- RuOsSi2 (P4/mmm, tetragonal): PET-OMAD-S (machine-learned potential) linear CTE α_avg (300 K) 8.993 10⁻⁶/K, average Grüneisen parameter at room temperature 2.428, heat capacity at constant pressure (300 K) 90.68 J/(mol K), entropy (298.15 K) 104.04 J/(mol K)
- body-centered cubic Na: PET-OMAD-S (machine-learned potential) (remark: doubtful) linear CTE α_avg (300 K) 57.95 10⁻⁶/K, average Grüneisen parameter at room temperature 1.238, heat capacity at constant pressure (300 K) 26.13 J/(mol K), entropy (298.15 K) 49.00 J/(mol K) [experiment: linear thermal expansion coefficient 71 10⁻⁶/K, Grüneisen parameter 1.31, heat capacity 28.3 J/(mol K) (298 K), standard entropy 51.21 J/(mol K) (298 K)]
- LuRu (Pm-3m, cubic): PET-OMAD-S (machine-learned potential) linear CTE α_avg (300 K) 10.06 10⁻⁶/K, average Grüneisen parameter at room temperature 1.752, heat capacity at constant pressure (300 K) 49.20 J/(mol K), entropy (298.15 K) 79.96 J/(mol K)
- rock-salt RbF: PET-OMAD-S (machine-learned potential) linear CTE α_avg (300 K) 37.21 10⁻⁶/K, average Grüneisen parameter at room temperature 1.770, heat capacity at constant pressure (300 K) 50.92 J/(mol K), entropy (298.15 K) 81.04 J/(mol K) [experiment: linear thermal expansion coefficient 27 10⁻⁶/K (rock-salt), Grüneisen parameter 1.411 (rock salt, single crystal, 295 K, ultrasonic pulse), heat capacity 12.2 cal/(mol K), standard entropy 75 J/(mol K) (cubic, 298 K)]
- YScNi2Bi2 (P-4m2): DFT-PBEsol linear CTE α_avg (300 K) 11.32 10⁻⁶/K, average Grüneisen parameter at room temperature 1.684, heat capacity at constant pressure (300 K) 145.26 J/(mol K), entropy (298.15 K) 213.96 J/(mol K)
- Ti3RuOs2 (P-3m1, trigonal): PET-OMAD-S (machine-learned potential) linear CTE α_avg (300 K) 7.246 10⁻⁶/K, average Grüneisen parameter at room temperature 1.832, heat capacity at constant pressure (300 K) 138.84 J/(mol K), entropy (298.15 K) 168.54 J/(mol K)
- diamond-cubic Ge, under an applied pressure of 6 GPa: DFT-PBEsol linear CTE α_avg (300 K) 3.278 10⁻⁶/K, average Grüneisen parameter at room temperature 0.524, heat capacity at constant pressure (300 K) 22.84 J/(mol K), entropy (298.15 K) 31.28 J/(mol K) [experiment: Ge (Fd-3m) at ambient pressure: linear thermal expansion coefficient 5.75 10⁻⁶/K (300 K, handbook value), Grüneisen parameter 0.7 (single crystal, from expansion and compressibility); Ge (cubic, Fd-3m) at ambient pressure: standard entropy 31 J/(mol K); Ge (diamond, Fd-3m) at ambient pressure: heat capacity 23.4 J/(mol K) (298 K)]
- antifluorite Li2Se: PET-OMAD-S (machine-learned potential) linear CTE α_avg (300 K) 25.55 10⁻⁶/K, average Grüneisen parameter at room temperature 1.262, heat capacity at constant pressure (300 K) 67.38 J/(mol K), entropy (298.15 K) 76.86 J/(mol K) [experiment: heat capacity 71.47 J/(mol K) (298.15 K), standard entropy 71.2 J/(mol K) (298 K)]